Simulation summary

Calculations on TaMoO (P6₃/mmc) with DFT-r2SCAN yield a magnetic moment per atom of 0.00 μ_B/atom.
With an estimate of Ce³⁺'s light (PBEsol ΔSCF and a learned potential's force constants, scaled to measurement), we obtain for Rb3Ca2TaO6 (C2/m) a predicted energy of the 5d–4f luminescence of Ce³⁺ of 2.02 eV.
Calculations on Gd₃Ag₃Ge₂Si (P6̄2m) with DFT-r2SCAN yield a magnetic moment per atom of 0.00 μ_B/atom.
With r²SCAN+rVV10, we obtain for Au₄SnBi₂Sb (I4/mmm) a volume per atom of 23.9 A^3/atom.
Calculations on Dy₃S₂Cl₅ (Pnma) (for T = 300 K) with DFT-r2SCAN yield a phonon thermal conductivity of 0.97 W m⁻¹ K⁻¹, an isotopically pure lattice thermal conductivity of 0.98 W m⁻¹ K⁻¹, a lattice thermal conductivity κL for 100 nm grains of 0.84 W m⁻¹ K⁻¹, a phonon thermal diffusivity Dph of 0.58 mm²/s, a constant-volume volumetric heat capacity ρc_v of 1.67 MJ/(m³ K) and a heat-capacity-weighted phonon–phonon linewidth in per cent of frequency of 3.7.
Calculations on ordered Mg₀.₅Zn₀.₅Te (Pm) with TPSSh yield a computed band gap of 2.40 eV.
Calculations on electrons in CuGePS (R3m) with r²SCAN + spin-orbit coupling (remark: The undoped crystal's own electrons and holes change the coefficient by 10 μV/K or more up to 10¹⁹ per cm³ at 300 K, up to 10²⁰ at 600 K and up to 10²⁰ at 900 K, and the second set's often at heavier doping and lower temperature too. Those values hang on the gap, and on giving electrons and holes the same relaxation time. r2SCAN usually makes a gap too narrow. HSE06 gives these bands a gap of 0.63 eV) yield a maximum power factor per unit relaxation time (PF/τ) at 300 K of 12 ×10¹⁰ W/(m K² s), a maximum power factor per unit relaxation time (PF/τ) at 600 K of 41 ×10¹⁰ W/(m K² s) and a maximum power factor per unit relaxation time (PF/τ) at 900 K of 83 ×10¹⁰ W/(m K² s).
With DFT-r2SCAN, we obtain for BaAgAu₂Ga (I4̄m2) a modulus of elasticity in shear of 12.5 GPa, an elastic modulus (E) of 35.2 GPa, a Poisson ratio (ν) of 0.41, a D_calc of 9.87 g cm⁻³, a K of 65.8 GPa and a Ranganathan–Ostoja-Starzewski anisotropy index of 0.47.
Calculations on Ta₃Ni (Pm3̄n) with EAM (force field) (remark: without LO-TO splitting) yield a highest-frequency Γ mode without LO–TO splitting of 242 1/cm.
Calculations on NaLiPo (P4/nmm) with r²SCAN+rVV10 yield a CBM effective mass of 0.16 m_0.
With MACE-MPA-0 (machine-learned potential), we obtain for Cd5Se3Te2 (R3m) (+1.5% uniaxial strain along [0001], other dimensions held) a lowest zone-centre optic mode frequency (negative when imaginary) of 22.13 1/cm.
With rMS-RPBEl, we obtain for Au2Cu (Fmmm) (I4/mmm order) an electronic density of states near the Fermi level (within about 0.4 eV) of 0.287 states/eV per atom.